Calculated properties

With DFT-r2SCAN, we obtain for a (100)-oriented InPtCa surface [No. 62] (Ca-terminated, with In beneath) a vertical relaxation of surface calcium (negative towards the centre of the slab) of -0.21 Å. With DFT-r2SCAN, we obtain for GeSiO4 [I-4] an average volume per atom of 15.2 Å3/atom. With DFT-r2SCAN, we obtain for Hf2Se [No. 164] an E_f of -0.86 eV per atom. In the lab, Cs2NaBiCl6 (Fm-3m) shows a = 10.843 Å (298 K, diffraction). Calculations on Cs2NaBiCl6 [Fm-3m] with MS2 yield an a of 10.875 Å. With r²SCAN+U and HSE06, we obtain for Co3AsO8 [No. 12] a static dielectric constant ε0 of 11.4. With DFT-r2SCAN, we obtain for SnRhTe [No. 14] an rms displacement of Te along the a axis at 298 K of 0.072 Å, an RMS atomic displacement (Te, b axis, 298 K) of 0.069 Å and a square root of the c-axis mean-square displacement (MSD) of Te at 298 K of 0.073 Å. With DFT-r2SCAN, we obtain for Ni4Ti2HfSb4 [No. 121] an abs(CQ) for Ti of 1.21 MHz, a highest-frequency Ti NQR line of 0.259 MHz, a Vzz(Ni) of -3.17 ×10²¹ V/m², an asymmetry parameter η of the Ni EFG tensor of 0.62, an abs(CQ) for Ni of 12.4 MHz and a highest-frequency Ni NQR line of 6.60 MHz. With DFT-r2SCAN, we obtain for CeEuF6 [Amm2] an E_f of -4.24 eV per atom. With DFT-r2SCAN, we obtain for Fe2Ge3 [No. 116] an electron mass m* in the basal (ab) plane of 0.60 m0 and a conduction-band effective mass along c of 2.1 m0. Calculations on Sc3In3GaN7 [R3m] with PET-OMAD-S (machine-learned potential) yield a lowest optical-branch frequency at the BZ center (negative for an imaginary mode) of 63.77 1/cm. With DFT-r2SCAN, we obtain for Co5Pr2B2 [No. 63] an E_f of -0.14 eV per atom. Calculations on electrons in PtZnO3 [No. 148] with r²SCAN+SOC yield a thermoelectric power (TEP) at room temperature with doping of 1e+18 per cubic centimetre of -677 uV/K, a thermoelectric power (TEP) at room temperature with doping of 1e+19 per cubic centimetre of -478 uV/K, a thermoelectric power (TEP) at room temperature with doping of 1e+20 per cubic centimetre of -282 uV/K and a thermoelectric power (TEP) at room temperature with doping of 1e+21 per cubic centimetre of -103 uV/K. With DFT (LDA), we obtain for ZrCoSi [P4/nmm] an electronic density of states near the Fermi level (within about 0.4 eV) of 0.735 states/eV per atom. With DFT-r2SCAN, we obtain for ZnO(10-10) covered by VP an interfacial energy per unit area (γ_int) of 0.43 J/m^2. Calculations on Mn2CuAc3O9 [No. 164] with r²SCAN+U yield a spontaneous magnetization of 0.38 T and a Fermi-level spin polarization of 100 %. Calculations on TiNb2Au [P4mm] with DFT-r2SCAN yield a Vzz(Ti) of 0.96 ×10²¹ V/m², an asymmetry parameter η of the Ti EFG tensor of 0.00, an abs(CQ) for Ti of 5.75 MHz and a highest-frequency Ti NQR line of 1.23 MHz. Calculations on a cubic InP(110)/orthorhombic Sb2Se3(100) stack with r²SCAN+rVV10 yield an ideal work of separation (W_sep) of 0.36 J/m^2, a minimum atom–atom distance between film and substrate of 2.84 Å and an interface dipole potential of 0.75 eV. Calculations on Ba8MgIn2 [C2/m] with DFT-r2SCAN yield a ρλ along the worst axis of 93.6 ×10⁻¹⁶ Ω m² and a transport spin polarisation of 7 %. Calculations on CaAg2GaGe [I4mm] with DFT-PBEsol (remark: without LO-TO splitting) yield a top zone-centre optical mode of 236 1/cm. With DFT-HSE06, we obtain for orthorhombic perovskite GaPrO3 (remark: 4f levels left out) a computed minimum vertical gap between the valence and conduction bands of 5.57 eV. Calculations on a native vanadium interstitial in VAlO4 [No. 12] with r²SCAN with HSE06 band edges (remark: further charges may be stable) yield a ZPL (h⁺ capture at q = +2) of 2.27 eV, a dFC (hole capture, initial charge state +2) of 0.52 eV, a mean energy of the phonons coupled to hole capture by a centre of charge +2 of 87 meV, a lower bound on the HR factor for hole capture at charge +2 of 6.0, a classical barrier for nonradiative hole capture in charge state +2 of 1.48 eV and a vertical emission energy for radiative hole capture by the +2 state of 1.75 eV. With DFT-r2SCAN, we obtain for Sr3RhCu [P21/m] an average volume per atom of 31.8 Å3/atom. With r²SCAN+rVV10, we obtain for Bi4Au3Sm3 [No. 220] (at 300 K) a median velocity of the phonons responsible for heat conduction of 1.6 km/s. Calculations on CoFe2V3(PO4)6 [P1] with r²SCAN+U yield a splitting between the top valence band and the next same-spin band of 0.18 eV and an absolute VBM↑–VBM↓ separation of 0.01 eV. With r²SCAN+U, we obtain for Sr2MnO3F [P4/nmm] a computed minimum vertical gap between the valence and conduction bands of 1.47 eV. With DFT-r2SCAN, we obtain for Sn3CuCa [No. 65] a lightness in the CIE L*a*b* color space of 82, a CIE 1976 a* coordinate of 0.00, a CIELAB b* of 2 and a chroma C* of 2. Calculations on Ir3MnLa2 [No. 166] with r²SCAN+SOC yield a magnetocrystalline anisotropy energy per unit volume of 1.44 MJ/m³ and a magneto-crystalline anisotropy energy E_MCA of 1.0 meV per magnetic atom. Calculations on AuNb3 [No. 123] with DFT-r2SCAN yield a 4d-projected local density of states at the Fermi level per eV per niobium atom of 0.88 and a 5d-projected local density of states at the Fermi level per eV per gold atom of 0.17. With DFT-r2SCAN, we obtain for NaLi2Bi3S6 [C2/m] a Vzz(Na) of 0.27 ×10²¹ V/m², an asymmetry parameter η of the Na EFG tensor of 0.23, an abs(CQ) for Na of 0.684 MHz, a highest-frequency Na NQR line of 0.345 MHz, a Vzz(Li) of -0.027 ×10²¹ V/m² and an asymmetry parameter η of the Li EFG tensor of 0.59. Calculations on Ag2CoSc8 [No. 12] with DFT-r2SCAN yield a computed electronic band gap of 0.00 eV. With r²SCAN+U, we obtain for ScCoCu2O5 [No. 12] a mass per unit volume of 5.19 g/cm^3, an energy above the lowest-energy combination of other phases of 98 meV per atom and a total DOS at the Fermi energy of 0.29 per eV per atom. Calculations on BaLa2IrO6(O2) [P2/m] with DFT-r2SCAN yield an abs(CQ) for La of 36.7 MHz and a highest-frequency La NQR line of 7.61 MHz.